r2SCAN meta-GGA gives Pd3Bi2As (Cmc2_1) an average volume per atom of 20.5 A^3/atom.
vdW-DF3-opt2 predicts that trippkeite CuAs2O4 has an average volume per atom of 14.9 A^3/atom. Measurements on it find a volume of 14.65 Å³/atom (diffraction).
r2SCAN meta-GGA gives Mg2Ir2Ge (Immm) an average volume per atom of 17.0 A^3/atom.
DFT (PBEsol) predicts that Al2BAs3 (I-4m2) has an average volume per atom of 19.6 A^3/atom.
DFT (PBEsol) predicts that KLaTi2O6 (Amm2) has an average volume per atom of 11.8 A^3/atom.
DFT (PBEsol) predicts that Ti6Ta2Mo (P-3) has an average volume per atom of 16.6 A^3/atom.
PBEsol+D3(BJ) gives MgHgZn2Se4 (P-4m2) (-4.5% biaxial strain in the (001) plane) an average volume per atom of 23.3 A^3/atom.
r2SCAN meta-GGA gives Ba3GeO5 (P-43m) an average volume per atom of 19.2 A^3/atom.
r2SCAN meta-GGA gives CuAu-type MgIn (no spin) an average volume per atom of 22.7 A^3/atom. Experiment gives MgIn (P4/mmm) a volume of 23.03 Å³/atom (diffraction).
DFT (PBEsol) predicts that AgBO2 (C2/c) has an average volume per atom of 12.1 A^3/atom.
r2SCAN meta-GGA gives SrTlO6I (P312) (-2% uniaxial strain along [1-100]) an average volume per atom of 15.3 A^3/atom.
r2SCAN meta-GGA predicts that BaPb3 (Pm-3m) has an average volume per atom of 33.3 A^3/atom.
DFT-LDA gives L12 TiPd3 (Pm-3m) (-2.4% biaxial strain in the (111) plane) an average volume per atom of 13.6 A^3/atom. Experiment gives unstrained TiPd3 (Pm-3m) a volume of 13.94 Å³/atom (diffraction).
r2SCAN meta-GGA gives ZrNi8Au3 (R3m) an average volume per atom of 12.9 A^3/atom.
r2SCAN+rVV10 gives TlAuTc2O8 (C2/m) an average volume per atom of 15.8 A^3/atom.
MS2 gives CaGa2S4 (I422) an average volume per atom of 22.0 A^3/atom. In experiments on CaGa2S4 (P21/c), the volume is 22.55 Å³/atom (270 K, diffraction).
r2SCAN+U gives Sr2NiUO6 (P21/c) an average volume per atom of 13.6 A^3/atom.
r2SCAN meta-GGA predicts that NaAg3HfS4 (Ima2) has an average volume per atom of 24.3 A^3/atom.
r2SCAN meta-GGA predicts that Tl4PuO5 (I4/m) has an average volume per atom of 19.2 A^3/atom.
HSE06 hybrid DFT gives LuScSe2O6F2 (Pm) an average volume per atom of 15.3 A^3/atom.
HSE06 hybrid DFT gives HfTi2IrAu2Al3 (Amm2) an average volume per atom of 16.8 A^3/atom.
r2SCAN meta-GGA predicts that Sr2Al3Si (R-3m) has an average volume per atom of 22.4 A^3/atom.
DFT-LDA predicts that Ta2Si (P-3m1) has an average volume per atom of 16.8 A^3/atom.
r2SCAN+U gives LiNiO2 (I41/a) an average volume per atom of 8.4 A^3/atom.